Benchmark for corundum-type V2O3 (R-3c)

### Bulk modulus
| source | value | notes |
|---|---|---|
| PBE0 | 228 GPa | calculated |
| SCAN | 217 GPa | calculated |
| PBE+U | 196 GPa | calculated |
| vdW-DF-cx | 249 GPa | calculated |
| PBEsol | 255 GPa | calculated |
| r2SCAN | 199 GPa | calculated |
| vdW-DF2 | 190 GPa | calculated |
| PBE | 206 GPa | calculated |
| LDA | 258 GPa | calculated |
| revPBE | 195 GPa | calculated |
| HSE06 | 226.8 GPa | calculated |
| r2SCAN+U | 216 GPa | calculated |
| r2SCAN+D3 | 209 GPa | calculated |
| r2SCAN+D4 | 205 GPa | calculated |
| lab | 175 GPa | karelianite, corundum type, 300 K |
| lab | 171 GPa | karelianite, isothermal, pressure derivative assumed 4, high-pressure XRD |
| lab | 173.5 GPa | - |

### Density
| source | value | notes |
|---|---|---|
| SCAN | 4.98 g/cm³ | calculated |
| r2SCANh | 4.96 g/cm³ | calculated |
| HSE06 | 4.95 g/cm³ | calculated |
| r2SCAN+U | 4.9 g/cm³ | calculated |
| r2SCAN+rVV10 | 5.07 g/cm³ | calculated |
| PBE | 5.095 g/cm³ | calculated |
| r2SCAN | 4.976 g/cm³ | calculated |
| lab | 4.85 g/cm³ | - |
| lab | 4.87 g/cm³ | 293 K |
| lab | 5.0216 g/cm³ | karelianite, X-ray density |

### Volume
| source | value | notes |
|---|---|---|
| r2SCAN+D3(BJ) | 9.91 Å³/atom | calculated |
| HSE06 | 10.06 Å³/atom | calculated |
| vdW-DF-cx | 9.45 Å³/atom | calculated |
| HSE12s | 10.05 Å³/atom | calculated |
| PBE | 9.769 Å³/atom | calculated |
| r2SCAN+D3 | 9.8 Å³/atom | calculated |
| MS2 | 10.06 Å³/atom | calculated |
| BEEF-vdW | 10.3 Å³/atom | calculated |
| PBE0 | 10.06 Å³/atom | calculated |
| r2SCAN | 10 Å³/atom | calculated |
| PBEsol | 9.37 Å³/atom | calculated |
| RPBE | 10.18 Å³/atom | calculated |
| BLYP | 10.24 Å³/atom | calculated |
| SCAN | 10 Å³/atom | calculated |
| lab | 9.86 Å³/atom | diffraction |
| lab | 9.91 Å³/atom | diffraction |
| lab | 9.88 Å³/atom | diffraction |

### C11
| source | value | notes |
|---|---|---|
| PBE | 298 GPa | calculated |
| optB88-vdW | 306 GPa | calculated |
| LDA | 358 GPa | calculated |
| PBEsol | 367 GPa | calculated |
| vdW-DF-cx | 359 GPa | calculated |
| HSE06+D3 | 366 GPa | calculated |
| r2SCAN0 | 380 GPa | calculated |
| HSEsol | 366 GPa | calculated |
| r2SCAN | 301 GPa | calculated |
| optB86b-vdW | 305 GPa | calculated |
| PBE0 | 357 GPa | calculated |
| PBE+D3 | 306 GPa | calculated |
| HSE06 | 356 GPa | calculated |
| rVV10 | 299 GPa | calculated |
| lab | 216 GPa | trigonal, single crystal, 293 K, ultrasonic |
| lab | 256 GPa | high-temperature metallic phase, 273 K |
| lab | 265 GPa | high-temperature metallic phase, 298 K |

### Longitudinal speed of sound
| source | value | notes |
|---|---|---|
| SCAN | 8.4 km/s | calculated |
| rev-vdW-DF2 | 8.18 km/s | calculated |
| r2SCAN+D3 | 8.09 km/s | calculated |
| r2SCAN+rVV10 | 8.11 km/s | calculated |
| r2SCAN | 7.97 km/s | calculated |
| revPBE+D3 | 8.16 km/s | calculated |
| BLYP | 8.1 km/s | calculated |
| LDA | 8.61 km/s | calculated |
| PBE+U | 8.09 km/s | calculated |
| optB86b-vdW | 8.2 km/s | calculated |
| PBE | 8.16 km/s | calculated |
| r2SCAN+D4 | 8.04 km/s | calculated |
| BEEF-vdW | 8.04 km/s | calculated |
| PBEsol | 8.85 km/s | calculated |
| lab | 7.517 km/s | α-Al2O3 type (trigonal), single crystal, 273 K, Hill average, ultrasonic pulse |

### C13
| source | value | notes |
|---|---|---|
| r2SCAN | 153 GPa | calculated |
| vdW-DF3-opt2 | 197 GPa | calculated |
| PBE0 | 167 GPa | calculated |
| PBE+D3 | 180 GPa | calculated |
| PBEsol | 205 GPa | calculated |
| rev-vdW-DF2 | 180 GPa | calculated |
| LDA | 216 GPa | calculated |
| PBE | 168 GPa | calculated |
| r2SCAN+D4 | 161 GPa | calculated |
| RPBE | 149 GPa | calculated |
| r2SCAN+rVV10 | 167 GPa | calculated |
| HSE06 | 166 GPa | calculated |
| AM05 | 201 GPa | calculated |
| BLYP | 151 GPa | calculated |
| lab | 148 GPa | trigonal, single crystal, 293 K, ultrasonic |
| lab | 150 GPa | high-temperature metallic phase, 273 K |